| Formula | Space group | System | Functional | Remark | Result | experiment |
|---|---|---|---|---|---|---|
| Hf5NbRu4 | P4/mmm | - | DFT-r2SCAN | - | energy above the ground-state hull 21 meV per atom; crystal binding energy relative to isolated atoms 7.01 eV/atom; electronic density of states at the Fermi level N(EF) 0.41 per eV per atom; unrenormalized Sommerfeld coefficient γ0 9.6 mJ/(mol K²); density ρ 13.22 g/cm^3; E_form (SOC) -0.679 eV/atom | - |
| Au11 Mg1 | Cmmm, no. 65 | - | DFT-r2SCAN | - | energy above the ground-state hull 3 meV per atom; crystal binding energy relative to isolated atoms 3.42 eV/atom; electronic density of states at the Fermi level N(EF) 0.28 per eV per atom; unrenormalized Sommerfeld coefficient γ0 7.9 mJ/(mol K²); density ρ 17.38 g/cm^3; E_form (SOC) -0.139 eV/atom | - |
| Ru3 V1 | P6_3/mmc, no. 194 | - | PBEsol+DMFT | - | electronic heat capacity coefficient 17.844 mJ/(mol K²) | - |
| Pd4 Sr1 Y1 | F-43m, no. 216 | - | DFT-r2SCAN | - | energy above the ground-state hull 98 meV per atom; crystal binding energy relative to isolated atoms 4.41 eV/atom; electronic density of states at the Fermi level N(EF) 0.57 per eV per atom; unrenormalized Sommerfeld coefficient γ0 8.10 mJ/(mol K²); density ρ 8.59 g/cm^3 | - |
| Mg3 Rh1 Sc4 | P4/mmm, no. 123 | - | DFT-r2SCAN | - | energy above the ground-state hull 16 meV per atom; crystal binding energy relative to isolated atoms 3.62 eV/atom; electronic density of states at the Fermi level N(EF) 0.79 per eV per atom; unrenormalized Sommerfeld coefficient γ0 14.80 mJ/(mol K²); density ρ 3.42 g/cm^3 | - |
| Co4Al3Ge | P4/mmm | -3% biaxial strain in the (001) plane, other dimensions held | PBEsol+DMFT | - | electronic heat capacity coefficient 22.680 mJ/(mol K²) | - |
| In4 Mg5 Sn2 | Pbam, no. 55 | - | DFT-r2SCAN | - | energy above the ground-state hull 87 meV per atom; crystal binding energy relative to isolated atoms 2.33 eV/atom; electronic density of states at the Fermi level N(EF) 0.38 per eV per atom; unrenormalized Sommerfeld coefficient γ0 9.8 mJ/(mol K²); density ρ 5.16 g/cm^3; E_form (SOC) -0.088 eV/atom | - |
| CoTe2I | P-1 | - | r2SCAN+rVV10 | - | energy above the ground-state hull 52 meV per atom; crystal binding energy relative to isolated atoms 2.99 eV/atom; electronic density of states at the Fermi level N(EF) 0.50 per eV per atom; unrenormalized Sommerfeld coefficient γ0 4.72 mJ/(mol K²); density ρ 7.00 g/cm^3; E_form (SOC) -0.134 eV/atom | - |
| a-Co0.75Hf0.14B0.11 | - | - | DFT-r2SCAN | a learned potential made the glass | S_vib(300 K) 3.56 k_B per atom; E_ZPE 40.3 meV per atom | - |
| Ca2Co2Ga | Immm | - | DFT-r2SCAN | - | energy above the ground-state hull 172 meV per atom; crystal binding energy relative to isolated atoms 3.36 eV/atom; electronic density of states at the Fermi level N(EF) 0.49 per eV per atom; unrenormalized Sommerfeld coefficient γ0 5.80 mJ/(mol K²); density ρ 4.55 g/cm^3 | - |
| As1 Cu1 Pd6 | I4/mmm, no. 139 | (100) surface plane, 4.0 Å thin film | PBEsol+DMFT | - | electronic heat capacity coefficient 19.456 mJ/(mol K²) | - |
| In1 Sc1 Te3 | Cmc2_1, no. 36 | - | r2SCAN+rVV10 | - | vibrational entropy S_vib at T = 50 K 41.5 J/(mol K); vibrational entropy S_vib at T = 100 K 96.0 J/(mol K); vibrational entropy S_vib at T = 200 K 170.5 J/(mol K); vibrational entropy S_vib at T = 298 K 218.0 J/(mol K); vibrational entropy S_vib at T = 600 K 304.0 J/(mol K); vibrational entropy S_vib at T = 1000 K 367.0 J/(mol K) | - |
| Mo9 Ta2 | C2/m, no. 12 | - | DFT-r2SCAN | - | energy above the ground-state hull 1 meV per atom; crystal binding energy relative to isolated atoms 6.16 eV/atom; electronic density of states at the Fermi level N(EF) 0.47 per eV per atom; unrenormalized Sommerfeld coefficient γ0 12.1 mJ/(mol K²); density ρ 11.56 g/cm^3; E_form (SOC) -0.106 eV/atom | - |
| Ag4 Al3 Y2 | Fmmm, no. 69 | - | DFT-r2SCAN | - | energy above the ground-state hull 9 meV per atom; crystal binding energy relative to isolated atoms 3.79 eV/atom; electronic density of states at the Fermi level N(EF) 0.33 per eV per atom; unrenormalized Sommerfeld coefficient γ0 6.93 mJ/(mol K²); density ρ 6.66 g/cm^3 | - |
| hexagonal ε-NbN | - | - | PBEsol+DMFT at 600 K with a fixed double counting, paramagnetic | - | DMFT bandgap Eg in the PM phase 0.0 eV; effective mass enhancement from dynamical mean-field theory 1.14; coefficient of the T-linear electronic heat capacity per formula unit in DMFT 3.9 mJ/(mol K²); largest single-axis instantaneous local moment from dynamical mean-field theory 1.60 μ_B; maximum single-axis long-lived local moment of the paramagnetic phase from DMFT 0.14 μ_B | NbN (Fm-3m): band gap = 0 eV (a metal, no gap); NbN (phase not stated): Sommerfeld coefficient = 2.6 mJ/(mol K²) (low-temperature specific heat) |
| Ag3 Au1 Ca2 | Cm, no. 8 | - | DFT-r2SCAN | - | energy above the ground-state hull 21 meV per atom; crystal binding energy relative to isolated atoms 3.12 eV/atom; electronic density of states at the Fermi level N(EF) 0.33 per eV per atom; unrenormalized Sommerfeld coefficient γ0 4.68 mJ/(mol K²); density ρ 7.30 g/cm^3; E_form (SOC) -0.420 eV/atom | - |
| Au | - | - | DFT-r2SCAN | - | linear CTE α_avg (300 K) 17.95 10⁻⁶/K; average Grüneisen parameter at 300 K 3.568; Cp at 300 K 26.18 J/(mol K); entropy at 298.15 K 50.46 J/(mol K) | linear thermal expansion coefficient = 14 10⁻⁶/K (fcc, 298 K), Grüneisen parameter = 3.04 (from cV/beta extrapolated to 0 K), heat capacity = 25.2 J/(mol K) (fcc, 293 K), standard entropy = 11.4 cal/(mol K) (298 K, third-law calorimetry) |
| RhB | P-6m2 | - | PBEsol+DMFT | - | electronic heat capacity coefficient 2.024 mJ/(mol K²) | - |
| Se1 Ti1 | P-6m2, no. 187 | fixed TiS cell | PBEsol+DMFT | - | electronic heat capacity coefficient 0.864 mJ/(mol K²) | - |
| Ca1 In4 Sn1 | Cmcm, no. 63 | - | DFT-r2SCAN | - | crystal binding energy relative to isolated atoms 2.73 eV/atom; electronic density of states at the Fermi level N(EF) 0.46 per eV per atom; unrenormalized Sommerfeld coefficient γ0 6.54 mJ/(mol K²); density ρ 6.49 g/cm^3; E_form (SOC) -0.241 eV/atom | - |
| Ag1 S1 Sc3 | Pnma, no. 62 | - | DFT-r2SCAN | - | energy above the ground-state hull 27 meV per atom; crystal binding energy relative to isolated atoms 4.53 eV/atom; electronic density of states at the Fermi level N(EF) 0.58 per eV per atom; unrenormalized Sommerfeld coefficient γ0 6.85 mJ/(mol K²); density ρ 4.44 g/cm^3 | - |
| Mo1 P2 | Cmc2_1, no. 36 | under 6 GPa pressure | PBEsol+DMFT | - | electronic heat capacity coefficient 1.377 mJ/(mol K²) | - |
| Ni1 O3 Sr1 | Pm-3m, no. 221 | - | PBEsol+DMFT | - | electronic heat capacity coefficient 1.935 mJ/(mol K²) | - |
| Al1 Cu3 Ni1 | R3m, no. 160 | (11-20) surface plane, 5.2 Å thin film | PBEsol+DMFT | - | electronic heat capacity coefficient 12.445 mJ/(mol K²) | - |